- Ba₂HgS₅ in Pnma, orthorhombic: DFT-HSE06 calculated band gap E_g 2.67 eV
- Mn₃In₂Sb₃O₁₄ in C2/m, monoclinic: r2SCAN+U calculated band gap E_g 1.03 eV
- Al₂NP in Cm, monoclinic, -1% uniaxial strain along [100]: DFT (LDA) (remark: doubtful: the gap is so narrow that the bands may be crossed or inverted) calculated band gap E_g 0.14 eV
- Co₂GaSn in Fm3̄m, cubic: DFT-r2SCAN calculated band gap E_g 0.00 eV
- NbW₃ in Pm3̄n, cubic: HISS calculated band gap E_g 0.00 eV
- Mg₄W₂O₉ in C2/c, monoclinic: DFT-HSE06 calculated band gap E_g 1.56 eV
- InTe in R3m, rhombohedral: MVS calculated band gap E_g 1.40 eV [measured: InTe (tetragonal TlSe-type, I4/mcm): band gap = 0.4 eV (77 K, scanning tunnelling spectroscopy)]
- Rb₃LiCe₂S₆ in C2/m, monoclinic: DFT-HSE06 calculated band gap E_g 2.46 eV
- LiAl₃GeSb₂ in P3m1, trigonal: DD-RSH-CAM with spin-orbit coupling calculated band gap E_g 1.00 eV
- Mg₂Pd₂Au₇ in Immm, orthorhombic: DFT-r2SCAN calculated band gap E_g 0.00 eV
- Ti6Ga2As in P-62m: DFT-HSE06 calculated band gap E_g 0.00 eV
- spinel Na₂WO₄: DFT-HSE06 calculated band gap E_g 6.76 eV